According to r2SCAN+SOC, a (001)-oriented Ti2Se surface (space group C2/m) (9.1 Å thin film) (remark: doubtful: it includes the strain energy of another functional's geometry) has a surface energy of 0.67 J/m2.

At the r2SCAN+rVV10 level, CaSr4Te5 (space group I4/mmm) shows an elastic constant (C11) of 67.2 GPa, an elastic constant (C12) of 33.6 GPa, an elastic constant (C13) of 11.2 GPa, an elastic constant (C33) of 90.2 GPa, an elastic constant (C44) of 16.9 GPa and an elastic constant (C66) of 39.4 GPa.

At the isotropic Eliashberg theory in r2SCAN level, NaCl-type ZrAs shows a superconducting temperature by isotropic Eliashberg theory of 7.1 K.

According to r2SCAN meta-GGA, Ti2RhAuAl2 (space group P-6m2) has a plasma frequency of 2.98 eV, a rms Fermi velocity of 3.31 ×10⁵ m/s, a resistivity times mean free path of 20.2 ×10⁻¹⁶ Ω m², a lowest plasma frequency of 2.47 eV, a highest plasma frequency of 3.20 eV and a resistivity times mean free path along best axis of 18.9 ×10⁻¹⁶ Ω m².

According to r2SCAN+D3(BJ)-ATM, RhCuW4Ta6 (space group I4/mmm) has a volume of 16.3 Å³/atom.

At the r2SCAN meta-GGA level, IrRbTeO6 (space group P312) shows a sizes of spin moments (with spin-orbit coupling, Ir) of 0.80 μB.

According to HSE06 with spin–orbit coupling, holes in MgBi2Te4 (space group R-3m) has a Seebeck coefficient at 300 K (doping 1e+18 per cm³) of 283 μV/K, a Seebeck coefficient at 300 K (doping 1e+19 per cm³) of 151 μV/K, a Seebeck coefficient at 300 K (doping 1e+20 per cm³) of 79 μV/K and a Seebeck coefficient at 300 K (doping 1e+21 per cm³) of 44 μV/K.

According to HSE06 hybrid DFT, an Ag dopant on a Ni site (site 2 of 7) in Ni7CoGe4 (space group Pm) (1/14 substitution) has a density of states within about 0.4 eV of the Fermi level of 0.297 states/eV per atom.

At the r2SCAN+rVV10 with HSE06 band edges level, a Cr3Si (100) contact to Sr3GeO (010) (remark: this method failed a lab check: a barrier's change between two metals on one substrate) shows an electron barrier of 0.73 eV and a hole barrier of -0.07 eV.

At the r2SCAN meta-GGA level, RhVGe (space group P4/nmm) shows a field gradient Vzz (Ge) of -7.48 ×10²¹ V/m², a field gradient's asymmetry (Ge) of 0.00, a quadrupole coupling size (Ge) of 35.5 MHz and a highest NQR line (Ge) of 5.91 MHz.

According to r2SCAN meta-GGA, TbScO3 (space group Pnma) (at 300 K) has a lattice thermal conductivity within one 100 nm grain (a) of 2.5 W/(m K), a lattice thermal conductivity within one 100 nm grain (b) of 2.5 W/(m K) and a lattice thermal conductivity within one 100 nm grain (c) of 2.5 W/(m K).

At the r2SCAN meta-GGA level, Al6Ir2CoNb2Ti (space group Cmmm) shows a density of states within about 0.4 eV of the Fermi level of 0.363 states/eV per atom, a highest zone-centre vibration of the computed cell of 401.1 cm⁻¹ and an energy of mixing from Ti3CoIr2Al6 and Nb3CoIr2Al6 in the Cmmm structure of -13.67 meV/atom.

At the r2SCAN meta-GGA level, NpScAcO6 (space group P-31c) shows an electron mass (in the ab plane) of 26 m_e and an electron mass (along c) of 40 m_e.

According to r2SCAN meta-GGA, Al4InPt3Sr2 (space group P-4m2) has a permittivity at 633 nm (ε1) of -11 and a permittivity at 633 nm (ε2) of 17.

According to r2SCAN+rVV10 with HSE06 band edges, Li at an interstitial site in Te (space group R-3) (in the growth environment that most promotes this defect) has a formation energy with Fermi level in mid gap of 0.04 eV.

According to r2SCAN+rVV10, C28H30N4O2S2 (space group P-1) has an energy above hull of 159 meV/atom, a cohesive energy of 4.92 eV/atom and a density of 1.43 g/cm³.

According to HSE06 hybrid DFT, Mg6Ca15Sb4As2S12 (space group P3) has a calculated least direct gap of 1.55 eV and a calculated band gap with spin-orbit coupling of 1.38 eV.

According to r2SCAN with HSE06 band edges, a Cu dopant on a Mg site in MgCN2 (space group R-3m) (in the growth environment that most promotes this defect) has a formation energy with Fermi level at valence band top (charge +1) of 2.87 eV, a formation energy with Fermi level at valence band top (charge 0) of 3.59 eV, a formation energy with Fermi level at valence band top (charge -1) of 5.87 eV and a formation energy with Fermi level at valence band top (charge -3) of 15.06 eV.

At the DFT (PBEsol) level, a Ti dopant on a Sc site in Ir7Sc4Ge6 (space group Im-3m) (1/8 substitution) shows a density of states within about 0.4 eV of the Fermi level of 0.428 states/eV per atom.

At the HSE06 with spin–orbit coupling level, electrons in Sr2Sn3O8 (space group C2/m) shows a highest power factor over relaxation time (300 K) of 2.5 ×10¹⁰ W/(m K² s), a highest power factor over relaxation time (600 K) of 7.1 ×10¹⁰ W/(m K² s) and a highest power factor over relaxation time (900 K) of 13 ×10¹⁰ W/(m K² s).

At the r2SCAN meta-GGA level, Ti6O (space group P-31c) (biaxial ε_∥ = +3.6%, (10-10) plane) shows a volume of 15.9 Å³/atom. Experiment gives unstrained Ti6O (P-31c) a volume of 15.49 Å³/atom (diffraction).

At the r2SCAN+U+rVV10 level, NiFr2O2 (space group I4/mmm) shows an electron density of states mass of 12 m_e, an effective density of conduction states at 300 K of 1e+21 per cm³, a distance to the next conduction band of its spin of 0.00 eV, a hole mass of 14 m_e, a hole density of states mass of 16 m_e and an effective density of valence states at 300 K of 1.6e+21 per cm³.

At the r2SCAN+rVV10 level, AlGa2AsTe3 (space group Cm) (for T = 600 K) shows a frequency below which heat is carried (50%) of 44 cm-1 and a frequency below which heat is carried (90%) of 90 cm-1.

According to r2SCAN meta-GGA, HgNaCsS2 (space group I-4m2) has a lowest optical phonon at the zone centre (negative if imaginary) of 41.17 cm⁻¹.